Calculated properties

Crystal & Space group & Case & Theory & Remark & Result & experimental value \\
\hline
Na2AcScTe4 & P2/m & - & r2SCAN shifted to the HSE06 gap+SOC & - & refractive index at 589 nm (nearly perpendicular to the ab plane) 2.86; refractive index at 589 nm (along b) 3.29; refractive index at 589 nm (at 3° from a) 3.40 & - \\
ScInSeTe2 & No. 166 & - & rev-vdW-DF2 & - & energy of formation -0.81 eV per atom & - \\
Ga2Te5 & Cmc21 & - & HSE06 & - & calculated band gap 1.24 eV & Ga2Te5 (I4/m): smallest direct gap 1.36 eV (film, optical absorption corrected for scattering) \\
Ta4BTe8 & Pbam & - & r2SCAN+rVV10 & - & vibrational free energy (50 K) 30 meV/atom; vibrational free energy (100 K) 24 meV/atom; vibrational free energy (200 K) 1 meV/atom; vibrational free energy (298 K) -33 meV/atom; vibrational free energy (600 K) -179 meV/atom; vibrational free energy (1000 K) -433 meV/atom & - \\
hexagonal BaAgP(0001) with an orthorhombic BiTi8O7(010) overlayer & - & - & r2SCAN+rVV10 & - & shortest distance across 2.64 Å; interface dipole 2.43 eV & - \\
AuScS2 & No. 12 & - & r2SCAN shifted to the HSE06 gap & - & calculated onset above band gap 0.51 eV; onset of direct absorption at 10 per μm 2.53 eV; direct absorption at 589 nm 0.022 per μm; efficiency of an ideal solar cell 0.5 μm thick by direct absorption 12.5 % & - \\
CaScCuSe3 & No. 11 & - & SG4 & doubtful & mean electron mass 0.50 electron masses & - \\
SrNbO2N & No. 46 & - & r2SCAN+SOC & The undoped crystal's own electrons and holes change the coefficient by 10 μV/K or more up to 10¹⁹ per cm³ at 900 K, and the second set's often at heavier doping and lower temperature too. Those values hang on the gap, and on giving electrons and holes the same relaxation time. r2SCAN usually makes a gap too narrow. HSE06 gives these bands a gap of 1.37 eV & undoped Seebeck coefficient (a, 600 K) -54 μV/K; undoped Seebeck coefficient (a, 900 K) -30 μV/K; undoped Seebeck coefficient (b, 600 K) -522 μV/K; undoped Seebeck coefficient (b, 900 K) -382 μV/K; undoped Seebeck coefficient (c, 600 K) -515 μV/K; undoped Seebeck coefficient (c, 900 K) -678 μV/K & - \\
La3AlGe3 & No. 44 & - & r²SCAN & - & resistivity times mean free path along worst axis 55.9 ×10⁻¹⁶ Ω m²; spin polarisation of current 17 % & - \\
ordered Hf0.25Ti0.75C & No. 221 & - & r²SCAN & - & mean Bader basin volume (Hf) 10.3 Å³; mean Bader basin volume (Ti) 8.1 Å³; mean Bader basin volume (C) 12.9 Å³ & - \\
R-3c AlF3(01-12) on P212121 Ag2GeO3(010), fit 2 & - & - & r2SCAN+rVV10 with HSE06 band edges & - & valence offset (film less substrate) -5.28 eV; conduction offset (film less substrate) 4.22 eV & - \\
Ti3Zn2Ga4 & No. 12 & - & r²SCAN & - & nearest neighbours (Zn–Ga) 2.40 Å; nearest neighbours (Ti–Ga) 2.81 Å & - \\
Gd5CuBi3 & No. 193 & - & r2SCAN+rVV10 & - & volume 27.2 Å³ per atom & - \\
AgN2Br & No. 38 & - & r2SCAN+rVV10 & - & energy of formation -0.14 eV per atom & - \\
Ni2RhPt & P4/mmm & - & r²SCAN & - & permittivity at 633 nm (ε1) -18; permittivity at 633 nm (ε2) 26 & - \\
RbAlP & No. 12 & - & BSE on r2SCAN & - & linear dichroism of the P K edge 0.19 Mb; depth of the P K edge's first peak under the conduction band by the Bethe-Salpeter equation -0.3 eV & - \\
ordered Ba0.5Sr3.5MnTi3O12 & No. 38 & - & r2SCAN+U & - & distance to the next valence band of its spin 0.00 eV & - \\
ordered Sc0.25Ga0.25Al0.5N & No. 156 & - & PET-OMat-S (machine-learned potential) & - & lowest optical phonon at the zone centre (negative if imaginary) 115.2 cm⁻¹; mean lattice thermal conductivity at 300 K 62.97 W/(m K); lattice thermal conductivity across the c axis at 300 K 79.82 W/(m K); lattice thermal conductivity along the c axis at 300 K 29.26 W/(m K); mean lattice thermal conductivity at 300 K with a single isotope of each element 64.27 W/(m K) & - \\
Pb3SeTe2 & No. 164 & - & PBEsol & - & energy of formation -0.42 eV per atom & - \\
ordered Ba0.5Sr0.5Si & No. 38 & - & r²SCAN & - & phonon energy below which half of the resistivity at 77 K lies 13 meV & - \\
LaYCo & Immm & +1.6% uniaxial strain along [100] & HSE06 & - & lowest optical phonon at the zone centre (negative if imaginary) 49.48 cm⁻¹ & - \\
Ag9Au & Pmmm & - & HSE06 & - & energy of formation -0.01 eV per atom & - \\
non-crystalline lanthanum-silicon-oxygen (18.2 at.% La, 18.2 at.% Si and 63.6 at.% O) & - & O monovacancy (V_O) & HSE06 & this method missed its lab check; a learned potential made the glass & standard deviation over sites of the vertical level above valence band (charge +1 to +2) 1.42 eV; standard deviation over sites of the vertical level above valence band (charge +1 to 0) 0.81 eV; standard deviation over sites of the vertical level above valence band (charge 0 to +1) 0.78 eV; standard deviation over sites of the vertical level above valence band (charge -1 to 0) 0.26 eV; standard deviation over sites of the vertical level above valence band (charge -2 to -1) 0.87 eV & - \\
ScRh2Sb & No. 225 & - & r²SCAN & - & plasma frequency 4.28 eV; rms Fermi velocity 3.59 ×10⁵ m/s; resistivity times mean free path 10.2 ×10⁻¹⁶ Ω m² & - \\
Ba2MnTaS6 & No. 225 & - & r²SCAN & - & electrons per atom (filled shells, Ba 5p) 6.0; band centre from the Fermi level (filled shells, Ba 5p) -12.55 eV; electrons per atom (filled shells, Mn 3d) 5.3; band centre from the Fermi level (filled shells, Mn 3d) -3.22 eV; electrons per atom (filled shells, Ta 5d) 3.6; electrons per atom (filled shells, S 3p) 4.9 & - \\
As2Se3 & No. 166 & +3.6% (0001) biaxial strain & PET-OMAD-S+D3(BJ) (machine-learned potential) & - & energy relative to the unstrained cell 14.67 meV/atom; mean in-plane stress, positive in tension 2.938 GPa & - \\
SrCoN3 & No. 12 & - & HSE06 & - & electronic permittivity 5.79; refractive index 2.41; birefringence 1.320; reflectance below the gap 0.171; electronic polarisability 12.2 Å³ per formula unit & - \\
Ca2CuRuO6 & No. 14 & - & r²SCAN & - & mean phonon frequency (Ca) 217 cm-1; mean phonon frequency (Cu) 222 cm-1; mean phonon frequency (Ru) 240 cm-1; mean phonon frequency (O) 398 cm-1 & - \\
SnSiS2Se2 & C2 & - & r²SCAN & - & density 3.704 g/cm³; mean distance to the nearest neighbour 2.231 Å; lattice constant a 8.311 Å; lattice constant b 9.490 Å; lattice constant c 5.804 Å; β of the conventional cell 133.7 ° & - \\
ordered AlP0.5As0.5 & No. 156 & - & PBEsol & - & lowest optical phonon at the zone centre (negative if imaginary) 46.69 cm⁻¹ & - \\
CuAuSn3 & P-1 & - & r²SCAN & - & nearest neighbours (Cu–Cu) 2.59 Å; nearest neighbours (Cu–Sn) 2.72 Å; nearest neighbours (Au–Sn) 2.84 Å & - \\
KY2AgSe4 & No. 63 & - & r2SCAN+rVV10 & - & volume 26.3 Å³ per atom & - \\